Simulation summary

HSE06, on the structure from r2SCAN+U gives Bi2FeGaO6 (space group P1) an electronic permittivity of 5.14.
r2SCAN predicts that tetragonal Cu2La3 (space group P4/mbm) has a states at the Fermi level of 1.06 per eV per atom.
r2SCAN gives Ho2Cu2In (space group P4/mbm) a field gradient Vzz (Cu) of 4.53 ×10²¹ V/m², a field gradient's asymmetry (Cu) of 0.76, a quadrupole coupling size (Cu) of 24.1 MHz, a highest NQR line (Cu) of 13.2 MHz, a field gradient Vzz (In) of 9.98 ×10²¹ V/m² and a field gradient's asymmetry (In) of 0.00.
r2SCAN shifted to the HSE06 gap predicts that orthorhombic In2Ba2Si3O10S (space group Pca2_1) has a refractive index at long wavelengths of 1.81, an electronic permittivity of 3.27, a refractive index at 589 nm of 1.84, a birefringence at long wavelengths of 0.038, a birefringence at 589 nm of 0.043 and a Abbe number of 41.
r2SCAN+rVV10 gives Sr6P3O (space group Cmc21) a volume of 31 Å³/atom.
r2SCAN predicts that the Bi 4f core level of Ca2BiF (space group P21/c) (reference: bismuth, in space group 166) has a binding energy from the valence band top of 155.80 eV, a binding energy shift of -1.20 eV, an initial state part of the shift of -1.61 eV and a screening part of the shift of 0.41 eV.
r2SCAN+rVV10 gives K4BaP2S8 (space group Ibam) a band centre from the valence band top (filled shells, S 3p) of -1.77 eV.
r2SCAN+rVV10 predicts that P6_3/mmc CuAlO2(10-10) covered by I4/m Ba2CaWO6(001) has a work of separation of 1.03 J/m², a shortest distance across of 1.89 Å and an interface dipole of -1.20 eV.
r2SCAN gives BaAuSn3 (space group I4mm) a permittivity at 633 nm (ε1) of 0.10 and a permittivity at 633 nm (ε2) of 23.
r2SCAN predicts that orthorhombic Al3Ir2NiHfSc2 (space group Amm2) has a states at the Fermi level per eV per atom of its element (Sc 3d) of 0.68, a states at the Fermi level per eV per atom of its element (Hf 5d) of 0.70, a states at the Fermi level per eV per atom of its element (Ni 3d) of 0.43, a states at the Fermi level per eV per atom of its element (Ir 5d) of 0.38 and a states at the Fermi level per eV per atom of its element (Al 3p) of 0.48.
rVV10 gives MoSe2 (space group C2/m) (at 0.5 GPa) a volume of 21 Å³/atom.
r2SCAN predicts that orthorhombic GaDy3O6 (space group Cmc2_1) has a powder d of 1.01 pm/V, a largest d with pump and harmonic polarised alike of 1.77 pm/V and a Miller ratio of 0.042 pm/V.
r2SCAN+rVV10 with dielectric-dependent hybrid r2SCAN band edges predicts that F-43m InAs(100) on F-43m CdS(100), fit 2 has a valence offset (film less substrate) of 1.37 eV.
r2SCAN gives tetragonal NiMgY2 (space group P4/mmm) a resistivity times mean free path along worst axis of 18.9 ×10⁻¹⁶ Ω m².
PBEsol gives a neutral Sc vacancy in ScNi2Si (space group P63/mmc) (32-atom cell, from the pure elements) a formation energy of 4.3 eV.
r2SCAN gives orthorhombic Fe2GdBaO5 (space group Pmma) a mean field temperature of 572 K and a Curie Weiss temperature of -253 K.
r2SCAN predicts that orthorhombic ordered Ba0.5Ca0.5Al (space group Cmcm) has a field gradient Vzz (Ba) of -2.74 ×10²¹ V/m², a field gradient's asymmetry (Ba) of 0.43, a quadrupole coupling size (Ba) of 15.6 MHz, a highest NQR line (Ba) of 8.04 MHz, a field gradient Vzz (Ca) of 0.85 ×10²¹ V/m² and a field gradient's asymmetry (Ca) of 0.31.
r2SCAN+rVV10 predicts that trigonal Bi2Se3 (space group P-3m1) has a volume of 30 Å³/atom. In experiments on Bi2Se3 (R-3m), the volume is 28.38 Å³/atom (diffraction).
r2SCAN+rVV10 gives Zr2Nb2B3 (space group C2/m) a formation energy of -0.5 eV/atom.
HSE06 predicts that Zn4Sn3GeN8 (space group P1) (at 15 GPa) has a lowest optical phonon at the zone centre (negative if imaginary) of 101.8 cm⁻¹.
PBEsol gives hexagonal AlAgZr (space group P-6m2) a lowest optical phonon at the zone centre (negative if imaginary) of 107.9 cm⁻¹.
r2SCAN+rVV10 predicts that Pm-3m FeCo(110) on Ia-3 Sc2O3(110) (remark: this method failed a lab check: work of separation) has a work of separation of 1.44 J/m².
r2SCAN+SOC predicts that valence-band holes in tetragonal GaZn2AgSe4 (space group I-42m) has a Seebeck coefficient at 600 K (doping 1e+18 per cm³) of 641 μV/K, a Seebeck coefficient at 600 K (doping 1e+19 per cm³) of 444 μV/K, a Seebeck coefficient at 600 K (doping 1e+20 per cm³) of 257 μV/K and a Seebeck coefficient at 600 K (doping 1e+21 per cm³) of 117 μV/K.
r2SCAN predicts that Be2SeS (space group I-42d) has a hole mass (in the ab plane) of 0.68 m_e and a hole mass (along c) of 0.67 m_e.
r2SCAN predicts that CsCl-type CdLu (space group Pm-3m) has a states at the Fermi level of 0.60 per eV per atom.
r2SCAN+rVV10 predicts that P3_121 Te(10-10) covered by Imma Zn2SnO4(010) [spinel (110)] has a work of separation of 0.81 J/m², a shortest distance across of 2.15 Å and an interface dipole of -0.02 eV.
r2SCAN+SOC gives electrons in Zn(N3)2 (space group P21/c) (remark: The electrons are so heavy that they may hop rather than move in bands, which the calculation assumes) a Seebeck coefficient at 300 K (doping 1e+18 per cm³) of -720 μV/K, a Seebeck coefficient at 300 K (doping 1e+19 per cm³) of -521 μV/K, a Seebeck coefficient at 300 K (doping 1e+20 per cm³) of -322 μV/K and a Seebeck coefficient at 300 K (doping 1e+21 per cm³) of -119 μV/K.
r2SCAN gives orthorhombic ZrCa2S4 (space group Pbam) a volume of 23 Å³/atom.
r2SCAN gives monoclinic BaCuTe2O6 (space group C2/c) (at a temperature of 300 K) a frequency below which heat is carried in 100 nm grains (50%) of 46 cm-1 and a frequency below which heat is carried in 100 nm grains (90%) of 225 cm-1.
r2SCAN gives MnPd11 (space group Immm) (remark: metallic, and in good metals electrons carry most of the heat) a bulk over shear modulus of 2.90, a longitudinal sound speed of 4.76 km/s, a transverse sound speed of 2.31 km/s, a mean sound speed of 2.60 km/s, a Debye temperature of 314 K and a minimum lattice thermal conductivity of 0.86 W/(m K).
r2SCAN+rVV10 gives Y2PdCu3Ga4 (space group P-4m2) a volume of 17 Å³/atom.
r2SCAN gives orthorhombic Ga5Zn4Mg2 (space group Immm) a field gradient Vzz (Mg) of 0.54 ×10²¹ V/m², a field gradient's asymmetry (Mg) of 0.02, a quadrupole coupling size (Mg) of 2.59 MHz, a highest NQR line (Mg) of 0.777 MHz, a field gradient Vzz (Zn) of 1.94 ×10²¹ V/m² and a field gradient's asymmetry (Zn) of 0.66.